First-principles data

Task: estimate the r²SCAN+D3(BJ) result for a freestanding sheet of ZrTiS2Se2 (P2/m, no. 10) (N = 2 layers).
Answer: cleavage energy 0.39 J/m2

Q: What does r2SCAN meta-GGA give for SrCaSn (P21/m, no. 11)?
A: The shortest Ca–Sn distance is 3.17 Å and the shortest Sr–Sn distance is 3.51 Å.

Q: What does HSE06 hybrid DFT give for V_{Y}–Si_{Y} in cubic Y2O3 (Ia-3, no. 206) (remark: the host may rearrange around Si_Y–v_Y(-4); Si_Y–v_Y(-4) may not be converged; shallow levels aren't counted)?
A: The most negative stable charge state is -4 e.

Task: estimate the r2SCAN meta-GGA result for NbMoPt6 (Pmm2).
Answer: interband imaginary permittivity ε″ at 3 eV 31 and interband imaginary permittivity ε″ at 5 eV 9.1

Task: estimate the r2SCAN meta-GGA result for Ru3P2 (P-3m1).
Answer: shortest Ru–P distance 2.26 Å

Task: estimate the HSE06 hybrid DFT result for Co3O2F4 (P-1).
Answer: largest absolute integrated magnetization in any O atomic sphere 0.32 μ_B and largest absolute integrated magnetization in any F atomic sphere 0.11 μ_B

Q: What does r2SCAN meta-GGA give for Ti2FeCoRh2Al2 (P-4m2)?
A: The V_zz at the Co nucleus is 0.47 ×10²¹ V/m², the asymmetry parameter η of the Co EFG tensor is 0.00, the Co NQCC (absolute value) is 4.82 MHz, the max. NQR freq. (Co) is 1.03 MHz, the V_zz at the Al nucleus is 0.20 ×10²¹ V/m² and the asymmetry parameter η of the Al EFG tensor is 0.88.

Q: What does BLYP give for ZrSiS (P4/nmm, no. 129) (remark: without LO-TO splitting)?
A: The ω_max(Γ) is 317 1/cm.
In experiments on it, the highest zone-centre phonon is 347 cm⁻¹ (tetragonal PbFCl-type, single crystal, 300 K, Raman spectroscopy).